| compound | symmetry | case | experimental value | theory | result |
|---|---|---|---|---|---|
| Fe-Co-Al compound Fe<sub>5</sub>CoAl<sub>6</sub> | P2/m | - | - | DFT-r2SCAN | formation energy -0.2 eV/atom |
| tantalum tungsten selenide Ta<sub>2</sub>WSe<sub>6</sub> | C2/m | - | - | r2SCAN+rVV10 | elastic constant (C11) 57.4 GPa; elastic constant (C12) 16.4 GPa; elastic constant (C13) 47.6 GPa; elastic constant (C22) 137 GPa; elastic constant (C23) 19.5 GPa; elastic constant (C33) 82.9 GPa |
| yttrium gold sulfide Y<sub>7</sub>Au<sub>2</sub>S<sub>2</sub> | Imm2 | - | - | DFT-r2SCAN | states at the Fermi level 0.51 per eV per atom |
| barium magnesium manganese sulfide BaMgMnS<sub>3</sub> | Cmcm | - | - | DFT-HSE06 | calculated least direct gap 2.92 eV |
| chalcopyrite ZnSnAs<sub>2</sub> | - | -2.4% uniaxial strain along [001] | unstrained ZnSnAs2 (I-42d): volume = 25.04 Å³/atom (diffraction) | DFT-HSE06 | volume 25 Å³/atom |
| Ag2CdSiTe3S | Cm | - | - | r2SCAN+rVV10 | isochoric specific heat at 298 K 0.244 J/(g K) |
| zirconium nickel sulfide Zr<sub>2</sub>NiS<sub>4</sub> | Cm | (010) face, 3.6 Å film | - | DFT (LDA) | surface ionization energy 5.3 eV |
| barium strontium neptunium oxide BaSrNp<sub>2</sub>O<sub>6</sub> | Cmmm | - | - | r2SCAN+U | electrons per atom (filled shells, O 2p) 4.9; band centre from the valence band top (filled shells, O 2p) -3.21 eV |